HSE06 run on CrSn2V3(PO4)6 (P1, triclinic) finished: calculated least direct gap = 1.49 eV, calculated band gap with spin-orbit coupling = 1.49 eV
HSE06 run on CsErMgTe3 (Cmcm, orthorhombic) (remark: 4f levels left out) finished: calculated least direct gap = 2.55 eV, calculated band gap with spin-orbit coupling = 2.19 eV
HSE06 run on Y6ZnSi2S14 (P3, trigonal) finished: calculated least direct gap = 3.18 eV, calculated band gap with spin-orbit coupling = 3.09 eV
HSE06 run on Ag2HgSiTeS3 (Cm, monoclinic) finished: calculated least direct gap = 1.33 eV
HSE06 run on C17H22O5S (P1, triclinic) finished: calculated least direct gap = 4.57 eV, calculated band gap with spin-orbit coupling = 4.57 eV
HSE06 run on NaTi2(P2O7)2 (P1, triclinic) finished: calculated least direct gap = 1.81 eV
HSE06 run on NaBaNdGe3O9 (P212121, orthorhombic) (remark: 4f levels left out) finished: calculated least direct gap = 5.41 eV
HSE06 run on NiCrO(PO4) (C2/c, monoclinic) finished: calculated least direct gap = 4.02 eV
HSE06 run on MgGeN2 (Cm) finished: calculated least direct gap = 2.79 eV, calculated band gap with spin-orbit coupling = 2.76 eV [experimental value: MgGeN2 (Pna21): band gap = 4.28 eV (film, optical transmittance)]
HSE06 run on AuGeP (R3m, rhombohedral) finished: calculated least direct gap = 1.90 eV, calculated band gap with spin-orbit coupling = 1.17 eV, calculated least direct gap with spin-orbit coupling = 1.71 eV
HSE06 run on RbLiMnTe2 (I-4m2) finished: calculated least direct gap = 3.07 eV, calculated band gap with spin-orbit coupling = 2.72 eV
HSE06 run on NaCa3RuO6 (R-3c) finished: calculated least direct gap = 2.85 eV
HSE06 run on RbK2NaH4 (Cmcm, orthorhombic) finished: calculated least direct gap = 4.30 eV, calculated band gap with spin-orbit coupling = 4.29 eV
r2SCAN+rVV10 run on KAg2IrCl6 (R-3, rhombohedral) finished: calculated least direct gap = 2.45 eV, calculated band gap with spin-orbit coupling = 2.39 eV
HSE06 run on Li2NiGe3O8 (P4332) finished: calculated least direct gap = 4.88 eV
HSE06 run on LaYF6 (P42/m, tetragonal) finished: calculated least direct gap = 9.35 eV, calculated band gap with spin-orbit coupling = 9.30 eV
r²SCAN run on Y3Ga5SnO14 (P321, trigonal) finished: calculated least direct gap = 4.05 eV, calculated band gap with spin-orbit coupling = 4.02 eV
HSE06 run on (CH3NH3)2AgInBr6 (P-3, trigonal) finished: calculated least direct gap = 3.42 eV, calculated band gap with spin-orbit coupling = 3.36 eV
HSE06 run on Ag3B7O13Br (F-43c, cubic) finished: calculated least direct gap = 1.47 eV
HSE06 run on LiVFeSi (F-43m) finished: calculated least direct gap = 1.76 eV, calculated band gap with spin-orbit coupling = 1.17 eV
HSE06 run on CaRhAsO6 (P-31c) finished: calculated least direct gap = 1.14 eV
HSE06 run on distrontium rhodate (Sr2RhO4) (I41/acd, tetragonal) finished: calculated least direct gap = 1.35 eV
HSE06 run on KSnP (P63mc, hexagonal) finished: calculated least direct gap = 1.52 eV, calculated band gap with spin-orbit coupling = 1.43 eV, calculated least direct gap with spin-orbit coupling = 1.51 eV
r²SCAN run on KNpF6 (P-31c) finished: calculated least direct gap = 1.36 eV